DFT results

Crystal  Space group  System  Theory  Remark  Result  measured
ilmenite-type NiTiO3  -  -  r²SCAN  -  largest single-site spin moment (m_max) 1.625 μ_B  ordered moment 2.3 μB (for Ni, neutron diffraction)
MgNiSn2O6  R3, #146  magnetic ordering: ferromagnetic  PBEsol+U  -  largest single-site spin moment (m_max) 1.761 μ_B  -
delafossite LaCuO2  R-3m  Mo substituting for Cu, 1 in 8  GGA-PBEsol  doubtful: differences from other cells or methods may come from unequal k-meshes, smearings or other settings  largest single-site spin moment (m_max) 2.296 μ_B  -
α-MnMoO4-type CrVO4  -  1.5 GPa  r²SCAN  -  largest single-site spin moment (m_max) 2.772 μ_B  CrVO4 (CrVO4 type, Cmcm) at ambient pressure: ordered moment 2.1 μB (for Cr, neutron diffraction)
NaLi2MoF6  R-3, #148  -  r²SCAN+D3(BJ)  -  largest single-site spin moment (m_max) 1.986 μ_B  -
VMn3Se6  R3, #146  -  HSE03  not the ground state  largest single-site spin moment (m_max) 4.037 μ_B  -
NdSeF  P4/nmm, #129  -  HISS  -  largest single-site spin moment (m_max) 2.944 μ_B  -
Fe2Al3  I4/mmm, #139  -  rMS-RPBEl  -  largest single-site spin moment (m_max) 0.000 μ_B  -
KRbEu2O4  P2/m, #10  (1,1) superlattice  r²SCAN  -  largest single-site spin moment (m_max) 5.933 μ_B  -
Cd2MnSe3  P63mc, #186  in the Cd2MnS3 lattice  HISS  -  largest single-site spin moment (m_max) 4.524 μ_B  -
(100)-oriented BaMnAs2O8 surface  C2/m, #12  slab thickness = 4.0 Å  PBEsol+SOC  not the ground state  largest single-site spin moment (m_max) 1.104 μ_B; maximum absolute site-resolved orbital moment m_orb 0.006 μ_B  -
Pd5Ni  P-62m, #189  -  HSEsol  -  largest single-site spin moment (m_max) 1.261 μ_B  -
Na2LiMoF6  Fm-3m, #225  -  GGA-PBEsol  -  largest single-site spin moment (m_max) 1.857 μ_B  -
HCoOCl  P63mc, #186  parallel spin alignment  LDA  -  largest single-site spin moment (m_max) 2.607 μ_B  -
MoAsF6  R-3, #148  -  r²SCAN  -  largest single-site spin moment (m_max) 2.587 μ_B; median ħω of optical transitions 8.458 eV  -
UNCl  P4/nmm  (100) surface, 3.8 Å film  GGA-PBEsol  -  largest single-site spin moment (m_max) 1.504 μ_B  -
CrPt3  P63/mmc, #194  up-up-down-down magnetic structure  OFR2  -  largest single-site spin moment (m_max) 2.926 μ_B; energy relative to the ferromagnetically initialized state -34.88 meV per Cr atom  CrPt3 (Pm-3m): ordered moment 2.88 μB (for Cr, polarized neutron diffraction)
ZnMn2TiO6  R3, #146  (0001) biaxial strain, ε = -1.5%  r²SCAN  -  largest single-site spin moment (m_max) 4.111 μ_B; strain energy Es 5.514 meV per atom; average in-plane normal stress (+ tensile, − compressive) -5.842 GPa  -
AgScMnCl6  P312, #149  in the KScMnCl6 lattice  TASK  -  largest single-site spin moment (m_max) 4.649 μ_B  -
KLaRu2O6  C2/m, #12  -  r²SCAN  -  largest single-site spin moment (m_max) 1.321 μ_B  -
BaCr3O4  Cmmm, #65  in the BaMn3O4 lattice  HSE  -  largest single-site spin moment (m_max) 3.566 μ_B  -
NdCo2In  Pmma, #51  -  GGA-PBEsol  -  largest single-site spin moment (m_max) 2.959 μ_B  -
CrFe2Pd  Fm-3m, #225  -  GGA-PBEsol  not the ground state; doubtful  largest single-site spin moment (m_max) 2.199 μ_B  -
NiS2  Pa-3, #205  in the AgS2 lattice  LAK  -  largest single-site spin moment (m_max) 1.567 μ_B  unstrained NiS2 (phase not stated): ordered moment 1.17 μB (for Ni, composite of two coexisting orderings, below weak-ferromagnetic Curie point, non-unique structure model, neutron diffraction)